DFT results

* Ba$_{2}$N (R-3m, rhombohedral): DFT (r2SCAN) mean atomic volume 35.6 A^3/atom [expt.: volume = 35.03 Å³/atom (293 K, diffraction)]
* IrAuS$_{4}$ (P2/m, monoclinic), (001) in-plane biaxial strain of +1.5%: MACE-MPA-0 (machine-learned potential) mean atomic volume 19.7 A^3/atom
* AgCu$_{2}$PS$_{4}$ (Pmn2$_{1}$, orthorhombic), (001) in-plane biaxial strain of +1.6%: PET-OMat-S (machine-learned potential) mean atomic volume 19.2 A^3/atom
* Rh$_{2}$CuAl (Fm-3m, cubic): DFT-PBEsol mean atomic volume 12.8 A^3/atom